In the lab, unstrained HfIr3 (Pm-3m) shows a volume of 15.13 Å³/atom (diffraction). PET-OMAD-S (machine-learned potential) gives L12 HfIr3 (-1.2% biaxial strain in the (001) plane) a volume of 14.9 Å³ per atom.
HSE06 gives CrHfF6 (I4/mmm, No. 139) a theoretical least direct gap of 3.98 eV.
WC predicts that B2 CaTl has a density of states within about 0.2 eV of the Fermi level of 0.474 states/eV per atom and a mean Fermi velocity of 9.309 10⁵ m/s.
GLLB-SC gives Rb2PbCl6 (Fm-3m, No. 225) a theoretical smallest direct gap of 2.815 eV.
As measured, PbSe (Fm-3m) has a band gap of 0.26 eV (halite, 298 K). HSE06@PBE gives rock-salt PbSe (Fm-3m) a theoretical band gap of 0.53 eV.
r2SCAN predicts that YNi2B2C (I4/mmm, No. 139) has a resistivity times mean free path, ρλ (along c) of 11.41 10⁻¹⁶ Ω m².
r²SCAN+U predicts that FeThBr6 (C2/c, No. 15) has an energy of formation of -1.53 eV per atom.
PBEsol gives Li2MgGa (F-43m, No. 216) a resistivity at 300 K of a square wire 8 nm wide of 23.0 μΩ cm.
In experiments on Al (Fm-3m), the plasma energy is 15.3 eV (Drude fit to optical data) and the product of resistivity and mean free path is 7.6 10⁻¹⁶ Ω m² (single crystal, by Fuchs' model, residual resistivity against thickness). r2SCAN predicts that Al has a density of states within about 0.2 eV of the Fermi level of 0.359 states/eV per atom, a mean Fermi velocity of 14.84 10⁵ m/s, a Drude plasma energy (mean over directions) of 12.32 eV and a resistivity times mean free path, ρλ (mean over directions) of 5.407 10⁻¹⁶ Ω m².
r2SCAN gives PtCu (P-6m2) a resistivity from phonons at 300 K (in the basal plane) of 3.543 μΩ cm, a resistivity from phonons at 300 K (along c) of 7.524 μΩ cm, an electron-phonon coupling constant λ of 0.190 and an electrons' mean free path at 300 K of 19.96 nm.
Experiment gives unstrained LaAuGe (P63mc) a volume of 23.45 Å³/atom (diffraction). r2SCAN gives LaAuGe (P6_3mc, No. 186) (+0.75% biaxial strain in the (0001) plane) a volume of 24.1 Å³ per atom.
HSE06@PBE predicts that K2PtBr4 (P4/mmm, No. 123) (+2% biaxial strain in the (001) plane, other dimensions held) has a theoretical band gap of 2.77 eV.
In experiments on KScO2 (R-3m), the density is 3.46 g/cm³ (α-NaFeO2 type, powder). r²SCAN+rVV10 predicts that KScO2 (R-3m, No. 166) has a density of 3.57 g/cm³ and a cohesive energy of 5.80 eV/atom.
LDA gives BeZn2S3 (P3m1, No. 156) a volume of 16.9 Å³ per atom.
r2SCAN predicts that NaRaNiGe (Cmcm, No. 63) has a share of sunlight that a flat surface absorbs of 43 %, a plasmonic quality −ε1/ε2 at 633 nm of 0.61, a reflectance at 633 nm of 54 %, a transmittance of daylight through a film 10 nm thick of 56 %, a contrast of the reflectance between polarisations at 633 nm of 4 points and a mean ε2 of the transitions between bands from 800 to 2500 nm of 27.2.
r2SCAN gives double perovskite Ba2Gd2Co4O11 a net moment of 0.23 μB per atom.
r2SCAN predicts that LaB2C4 (Cmmm) has an energy of formation of -0.32 eV per atom.
r²SCAN+U predicts that CoVMoO7 (P-1, No. 2) has a net moment of 0.00 μB per atom.
r²SCAN+rVV10 gives AcPbBi2 (P4/mmm, No. 123) an energy of formation of -0.61 eV per atom.
HSE06 predicts that CdGe2P2 (P1, No. 1) has a theoretical least direct gap of 1.18 eV.
HSE06@PBE gives GaBAsSb (R3m, No. 160) (+2.4% biaxial strain in the (0001) plane, other dimensions held) a theoretical band gap of 1.21 eV.
r²SCAN+rVV10 predicts that Cs2KSbS4 (I-42m, No. 121) has a net moment of 0.00 μB per atom.
Experiment gives Ga2CrS4 (spinel, Fd-3m) a density of 4.31 g/cm³ (X-ray density). r²SCAN+rVV10 predicts that Ga2CrS4 (C2/m) has a density of 3.77 g/cm³, an energy above competing phases of 62 meV/atom and a cohesive energy of 4.00 eV/atom.
r²SCAN+D4 predicts that (H3O)Cl3·H2O (Pc, No. 7) has an energy of formation of -0.78 eV per atom.